Computed values

Crystal, Space group, Functional, Result, observed
T-CuLa₂O₄, "I4/mmm, tetragonal", r2SCAN meta-GGA, "∂E_g/∂p 1.2 meV/GPa; calculated V(dE_g/dV) -0.19 eV; calculated direct band gap deformation potential ∂E_g,dir/∂ln V -0.30 eV; logarithmic derivative of the magnetic moment with respect to volume 0.42; inverse volume compressibility 162 GPa", "CuLa2O4 (orthorhombic, Cmce): bulk modulus = 150 GPa (powder, energy-dispersive synchrotron X-ray diffraction)"
gamma-MnSe, -, r2SCAN meta-GGA, "∂E_g/∂p -37.3 meV/GPa; calculated V(dE_g/dV) 1.94 eV; calculated direct band gap deformation potential ∂E_g,dir/∂ln V 1.81 eV; logarithmic derivative of the magnetic moment with respect to volume 0.20; inverse volume compressibility 52.1 GPa", -
F₆HfZn, "R-3, rhombohedral", r2SCAN meta-GGA, "∂E_g/∂p 18.4 meV/GPa; calculated V(dE_g/dV) -0.17 eV; calculated direct band gap deformation potential ∂E_g,dir/∂ln V 0.83 eV; inverse volume compressibility 9.3 GPa", -
Ca3SbAs, Pmmn, r2SCAN+rVV10, "∂E_g/∂p -32.4 meV/GPa; calculated V(dE_g/dV) 1.37 eV; calculated direct band gap deformation potential ∂E_g,dir/∂ln V 1.37 eV; inverse volume compressibility 42.4 GPa", -
Cu₃Se₄V, "P-43m, cubic", r2SCAN meta-GGA, "∂E_g/∂p 8.0 meV/GPa; calculated V(dE_g/dV) -0.32 eV; calculated direct band gap deformation potential ∂E_g,dir/∂ln V -0.82 eV; inverse volume compressibility 39.6 GPa", -
Fe(SO4)2, P1, r2SCAN+U, "∂E_g/∂p 10.4 meV/GPa; calculated V(dE_g/dV) -0.33 eV; calculated direct band gap deformation potential ∂E_g,dir/∂ln V -0.32 eV; logarithmic derivative of the magnetic moment with respect to volume 0.21; inverse volume compressibility 31.4 GPa", -
rock-salt RbBr, Fm-3m, r2SCAN+rVV10, "∂E_g/∂p 170 meV/GPa; calculated V(dE_g/dV) -2.68 eV; calculated direct band gap deformation potential ∂E_g,dir/∂ln V -2.68 eV; inverse volume compressibility 15.7 GPa", "pressure slope of the gap = 179 meV/GPa (NaCl structure, from shift of lowest exciton absorption peak, up to 3 kbar, UV absorption under pressure), bulk modulus = 13.7 GPa (295 K, average of room-temperature measurements in Landolt-Börnstein)"
BaF₄Zn, "Pnma, orthorhombic", r2SCAN meta-GGA, "∂E_g/∂p 25.8 meV/GPa; calculated V(dE_g/dV) -1.41 eV; calculated direct band gap deformation potential ∂E_g,dir/∂ln V -1.11 eV; inverse volume compressibility 54.9 GPa", -